First-principles data

Cu7GaSi2(100) surface (space group I4/mmm), 5.9 Å slab / r2SCAN+SOC / calculated bandgap energy: 0.0 eV
K2Li3I5 (space group C2/m), shear strain of +1.8% between the [001] and [010] directions / r2SCAN+D3(BJ) / calculated bandgap energy: 4.7 eV
C14H15N5O6 (space group Pc) / hybrid DFT (HSE06) / calculated bandgap energy: 2.5 eV
Au7P10I (space group P-31m) / DFT (r2SCAN) / calculated bandgap energy: 0.7 eV
NbFe4Al3 (space group P4/mmm) / hybrid DFT (HSE06) / calculated bandgap energy: 0.0 eV
stannite-type Cu2ZnSiTe4, [110] axis strained uniaxially by +0.75% / B3LYP / calculated bandgap energy: 1.2 eV [experiment: unstrained Cu2ZnSiTe4 (stannite, I-42m): band gap = 1.47 eV (300 K, direct)]
SrMgO2 (space group P4/nmm), on the lattice of BaMgO2 / hybrid DFT (HSE06) / calculated bandgap energy: 4.1 eV
L21 VRu2Si, P = 5 GPa / hybrid DFT (HSE06) (remark: not the ground state) / calculated bandgap energy: 0.0 eV
SrNdCuSe3 (space group Cmcm) / hybrid DFT (HSE06) (remark: 4f levels left out) / calculated bandgap energy: 1.8 eV
YAlN2 (space group P3m1), -1% (10-10) biaxial strain / hybrid DFT (HSE06) / calculated bandgap energy: 2.9 eV
Cd3Hg3Se2Te4 (space group Cm) / hybrid DFT (HSE06) / calculated bandgap energy: 0.6 eV
calcium peroxide (space group C2/c), ISPIN = 1 / DFT (r2SCAN) / calculated bandgap energy: 3.7 eV
CuHg2BS4 (space group I-4) / WC / calculated bandgap energy: 0.5 eV
MgGeBi2 (space group P4/mmm) / rSCAN / calculated bandgap energy: 0.0 eV
NiCu5 (space group P-6m2) / vdW-DF-cx / calculated bandgap energy: 0.0 eV
Ba4Sn3O10 (space group I4/mmm) / hybrid DFT (HSE06) / calculated bandgap energy: 3.2 eV
ScHfP2(110) surface (space group I41/amd), 5.5 Å slab / HISS / calculated bandgap energy: 0.0 eV
C13H9CdN5S5 (space group P-1) / hybrid DFT (HSE06) / calculated bandgap energy: 3.3 eV
Cd7ZnS6Se2 (space group P3m1) / DFT-PBEsol / calculated bandgap energy: 0.7 eV
AgSn2P3 (space group Cmc21) / HSE06+D3 / calculated bandgap energy: 1.0 eV
Ba5AuI5 (space group C2/m) / hybrid DFT (HSE06) / calculated bandgap energy: 0.0 eV
Ga2AlTe3 (space group C2/m) / hybrid DFT (HSE06) / calculated bandgap energy: 1.9 eV
Rb3CdCr2Cl9 (space group P-3m1) / hybrid DFT (HSE06) / calculated bandgap energy: 1.4 eV
Y3Sc2GaN6 (space group Pmm2) / DFT (LDA) / calculated bandgap energy: 0.3 eV
TiSiGe (space group Amm2), +1.5% biaxial strain in the (010) plane / hybrid DFT (HSE06) / calculated bandgap energy: 0.0 eV
BaScRhO6 (space group P-31c) / hybrid DFT (HSE06) / calculated bandgap energy: 0.0 eV
CsHgAsO4 (space group P-1) / hybrid DFT (HSE06) / calculated bandgap energy: 3.5 eV
beta-TaON (space group P21/c) / hybrid DFT (HSE06) / calculated bandgap energy: 3.1 eV [experiment: band gap = 2.4 eV (powder, diffuse reflectance)]
YAuTe2 (space group R3m) / hybrid DFT (HSE06) / calculated bandgap energy: 1.0 eV
Mg2ScVO6 (space group R3) / evGW0@r2SCAN / calculated bandgap energy: 4.8 eV
InAl4As4Sb (space group I-4m2) / LAK / calculated bandgap energy: 1.5 eV
Si9O17Te (space group P21) / hybrid DFT (HSE06) / calculated bandgap energy: 4.2 eV